Calculated properties

| formula | space group | case | theory | result | experiment |
|---|---|---|---|---|---|
| orthorhombic caesium dinitramide (CsN3O4) | Pca2_1 | - | r²SCAN shifted to the HSE06 gap | refractive index at 589 nm (along a) 1.73; refractive index at 589 nm (along b) 1.64; refractive index at 589 nm (along c) 1.75 | - |
| monoclinic K2CuH2F8 | P2_1/c | - | r2SCAN meta-GGA | field gradient Vzz (K) 0.66 ×10²¹ V/m²; field gradient's asymmetry (K) 0.55; quadrupole coupling size (K) 0.962 MHz; highest NQR line (K) 0.505 MHz; field gradient Vzz (Cu) -9.56 ×10²¹ V/m²; field gradient's asymmetry (Cu) 0.07 | - |
| monoclinic Rh2Pt2Zn | C2/m | - | r2SCAN meta-GGA | states at Fermi level with spin-orbit coupling 0.87 per eV per atom; cohesive energy with spin-orbit coupling 4.68 eV/atom | - |
| orthorhombic MgCu2SiS4 | Pmn2_1 | - | SevenNet-l3i5 (machine-learned potential) | volume 19.0 Å³/atom | volume = 18.83 Å³/atom (293 K, diffraction) |
| hexagonal Hf2RhAl3 | P6_3/mmc | - | r2SCAN meta-GGA | field gradient Vzz (Hf) 1.21 ×10²¹ V/m²; field gradient's asymmetry (Hf) 0.00; quadrupole coupling size (Hf) 98.5 MHz; highest NQR line (Hf) 21.1 MHz; field gradient Vzz (Rh) 3.05 ×10²¹ V/m²; field gradient's asymmetry (Rh) 0.00 | - |
| tetragonal CaSn2S3 | I4/mmm | electrons | HSE06+SOC | Seebeck coefficient at 900 K (doping 1e+18 per cm³) 20 μV/K; Seebeck coefficient at 900 K (doping 1e+19 per cm³) -261 μV/K; Seebeck coefficient at 900 K (doping 1e+20 per cm³) -186 μV/K; Seebeck coefficient at 900 K (doping 1e+21 per cm³) -73 μV/K | - |
| orthorhombic BaCa2Pd | Cmcm | - | r2SCAN meta-GGA | field gradient Vzz (Ba) -4.88 ×10²¹ V/m²; field gradient's asymmetry (Ba) 0.36; quadrupole coupling size (Ba) 27.8 MHz; highest NQR line (Ba) 14.2 MHz; field gradient Vzz (Ca) 0.88 ×10²¹ V/m²; field gradient's asymmetry (Ca) 0.52 | - |
| cubic NaTl2IrF6 | Fm-3m | - | r²SCAN+SOC | r2SCAN gap with the coupling 1.77 eV | - |